Simulation summary

With PBE, we obtain for tetragonal Al2CeGa2 (space group #139) a largest spin moment on one atom of 0.659 μB. Experiment gives it an ordered moment of 1.2 μB (for Ce).
With PBE, we obtain for the (0001) surface of GdCl3 (space group P63/m) (8.1 Å film) a largest spin moment on one atom of 6.774 μB.
Calculations on hexagonal Mn3NiO7Si (space group #173) with r²SCAN yield a largest spin moment on one atom of 4.170 μB.
Calculations on rhombohedral InNi2O6Sb (space group #146) with PBEsol yield a largest spin moment on one atom of 1.379 μB. As measured, InNi2O6Sb (R3) has an ordered moment of 1.89 μB (for Ni, at 1.7 K, by neutron diffraction, on a powder).
Calculations on cubic AlCr4CuS8 (space group #216) ((111) in-plane biaxial strain of +2%) with HSE06 yield a largest spin moment on one atom of 3.105 μB. When unstrained AlCr4CuS8 (F-43m) is measured, the ordered moment is 2.2 μB (for Cr, 2 K, powder neutron diffraction).
With PBEsol, we obtain for calcite-type BFeO3 a largest spin moment on one atom of 3.676 μB. Experiment gives it an ordered moment of 4.7 μB (for Fe, at 77 K).
With LDA, we obtain for GeCo (space group Pm-3m) (spins alternating (111) planes) a largest spin moment on one atom of 0.000 μB.
With HSE06+D3(BJ), we obtain for rhombohedral CuO3Sn (space group #155) a largest spin moment on one atom of 0.652 μB.
Calculations on CoCl2 (space group P-3m1) with LDA yield a largest spin moment on one atom of 2.401 μB. As measured, CoCl2 (rhombohedral, R-3m) has an ordered moment of 3.1 μB (for Co, neutron diffraction).
With AM05, we obtain for rhombohedral BiFe2O6Sc (space group #146) (AFM, alternating (0001) planes) a largest spin moment on one atom of 3.476 μB.
Calculations on MnSO4 (space group Cmcm) (spins ferromagnetic) with PBE+U yield a largest spin moment on one atom of 4.219 μB. In the lab, MnSO4 (Cmcm) shows an ordered moment of 4.8 μB (for Mn, 4.2 K, neutron powder diffraction).
With PBE, we obtain for tetragonal Dy2O2Te (space group #139) (remark: doubtful: the run may have ended in a false, metastable or unconverged electronic or spin state) a largest spin moment on one atom of 4.737 μB.